Computed values

Task: estimate the r2SCAN shifted to the HSE06 gap result for wurtzite ZnS.
Answer: refractive index at long wavelengths 2.28, electronic permittivity 5.19, refractive index at 589 nm 2.36, birefringence at long wavelengths 0.017, birefringence at 589 nm 0.020 and Abbe number 20
In experiments on ZnS (phase not stated), the electronic permittivity is 5.13 (square of refractive index). In experiments on ZnS (wurtzite, P63mc), the size of the birefringence is 0.004 (single crystal, at 1400 nm). In experiments on ZnS (zincblende, F-43m), the refractive index is 2.4 (300 K).

Q: What does DFT-PBEsol give for orthorhombic CsPt<sub>5</sub>SnTe<sub>2</sub> [#65]?
A: The calculated band gap is 0.00 eV.

Task: estimate the DFT-r2SCAN result for marcasite-type FeP<sub>2</sub> [#58] (T = 300 K).
Answer: frequency below which heat is carried (50%) 198 cm-1 and frequency below which heat is carried (90%) 333 cm-1

Task: estimate the HSE03 result for Heusler FeCo<sub>2</sub>Ga (+2.4% equibiaxial strain in (001), other strain components zero).
Answer: calculated band gap 0.00 eV
Measurements on unstrained FeCo2Ga (Fm-3m) find a band gap of 0 eV (metallic, no gap).

Q: What does DFT-HSE06 give for CrOSe [C2/m]?
A: The calculated least direct gap is 2.09 eV.

Q: What does DFT-r2SCAN give for an amorphous TaO<sub>2.14</sub>N<sub>0.24</sub>/1L-MoS<sub>2</sub> gate stack (remark: a learned potential made the glass; this method failed its lab check)?
A: The insulator density is 7.272 g/cm³ and the insulator's optical permittivity is 4.329.

Q: What does DFT-r2SCAN give for monoclinic Pd<sub>8</sub>Ge<sub>2</sub>Si [#12]?
A: The plasma frequency is 4.72 eV, the rms Fermi velocity is 6.17 ×10⁵ m/s, the resistivity times mean free path is 14.2 ×10⁻¹⁶ Ω m², the lowest plasma frequency is 3.70 eV, the highest plasma frequency is 5.63 eV and the resistivity times mean free path along best axis is 10.7 ×10⁻¹⁶ Ω m².

Task: estimate the r2SCAN+rVV10 result for orthorhombic YBi<sub>3</sub> [#25].
Answer: absorption of a small sphere in water (400 to 700 nm) 12 μm²/μm³ and absorption of a small sphere in water (700 to 1350 nm) 3.3 μm²/μm³

Q: What does DFT-r2SCAN give for the Mössbauer hyperfine parameters of 99Ru in orthorhombic RuIrGaAl [#47]?
A: The isomer shift against Ru metal (Ru) is -0.55 mm/s, the quadrupole coupling (Ru) is -0.34 mm/s, the field gradient Vzz (Ru) is -4.36 ×10²¹ V/m² and the field gradient's asymmetry (Ru) is 0.29.

Task: estimate the r2SCANh result for spinel Fe<sub>2</sub>GeO<sub>4</sub>.
Answer: volume 10.6 Å³ per atom
Experimentally, it has a volume of 10.63 Å³/atom (diffraction).

Task: estimate the r2SCAN+rVV10 result for tetragonal Ba<sub>10</sub>Bi<sub>4</sub>O<sub>3</sub> (101) [#139] (BaO termination above Ba, BaO and Ba).
Answer: work function 2.45 eV

Q: What does DFT-r2SCAN give for Mg2AgAuGa [P21/m]?
A: The interband ε2 (0.5 eV) is 110, the interband ε2 (0.75 eV) is 67, the interband ε2 (1 eV) is 48, the interband ε2 (1.25 eV) is 33, the interband ε2 (1.5 eV) is 25 and the interband ε2 (2 eV) is 15.

Q: What does r2SCAN+U give for monoclinic Cu<sub>3</sub>VO<sub>5</sub> [#10]?
A: The volume is 10.4 Å³ per atom.

Q: What does DFT-r2SCAN give for WRh3Ir2 [Pmmn]?
A: The states at the Fermi level is 0.94 per eV per atom.

Task: estimate the r2SCAN+rVV10 result for tetragonal AuAlSe<sub>2</sub> [#84] (T = 300 K).
Answer: lattice thermal conductivity 2.3 W/(m K), isotopically pure lattice thermal conductivity 2.4 W/(m K), lattice thermal conductivity in 100 nm grains 1.8 W/(m K), lattice thermal diffusivity 1.7 mm²/s, isochoric heat capacity 1.40 MJ/(m³ K) and heat capacity weighted anharmonic linewidth percent of frequency 1.7

Q: What does DFT-r2SCAN give for orthorhombic Y<sub>3</sub>Pd<sub>3</sub>In<sub>2</sub>Sn [#38]?
A: The volume is 21.7 Å³ per atom.

Q: What does PBE0 give for a pair made of substitutional antimony on the germanium site and substitutional aluminum on the germanium site in rutile GeO<sub>2</sub>?
A: The binding energy (positive if they attract) (Al_Ge(-1) + Sb_Ge(+1) → Al_Ge–Sb_Ge(0)) is 0.47 eV.

Task: estimate the DFT-r2SCAN result for monoclinic Sr<sub>2</sub>Rh<sub>2</sub>Ga<sub>3</sub> [#12].
Answer: bulk modulus 74 GPa

Q: What does r2SCAN+DMFT at 600 K with a fixed double counting, paramagnetic give for orthorhombic TaFeGe [#62] (double counting: fixed, bands: r2scan, kelvin: 600)?
A: The paramagnet's gap by DMFT is 0.0 eV, the mass enhancement by DMFT is 1.32, the electronic heat capacity coefficient γ by DMFT, per formula unit is 7.2 mJ/(mol K²), the paramagnet's largest lasting local moment along one axis by DMFT is 0.28 μB and the largest instantaneous local moment along one axis by DMFT is 1.72 μB.

Task: estimate the r2SCAN+rVV10 result for tetragonal Ba<sub>2</sub>BiSb<sub>2</sub> [#127].
Answer: electrons per atom (filled shells, Ba 5p) 6.0, band centre from the Fermi level (filled shells, Ba 5p) -14.09 eV, electrons per atom (filled shells, Bi 6s) 1.9, band centre from the Fermi level (filled shells, Bi 6s) -10.82 eV, electrons per atom (filled shells, Bi 6p) 3.7 and band centre from the Fermi level (filled shells, Bi 6p) -2.29 eV

Q: What does DFT-r2SCAN give for tetragonal Y<sub>2</sub>In<sub>9</sub>Sn [#123]?
A: The mean Bader charge (Y) is 1.48 e, the mean Bader charge (In) is -0.32 e and the mean Bader charge (Sn) is -0.06 e.

Q: What does r2SCAN + SOC give for tetragonal Ag<sub>2</sub>BeSnS<sub>4</sub> [#82]?
A: The undoped Seebeck coefficient (a, 900 K) is -549 μV/K and the undoped Seebeck coefficient (c, 900 K) is -639 μV/K.

Q: What does HISS+SOC give for HfNbRh6 [P4/mmm]?
A: The volume is 14.4 Å³ per atom.

Q: What does DFT (LDA) give for orthorhombic SiSe<sub>2</sub>?
A: The energy of formation is -0.38 eV per atom.
As measured, it has a formation enthalpy of -180 kJ/mol, or -0.61 eV/atom (298 K, thermochemical tables).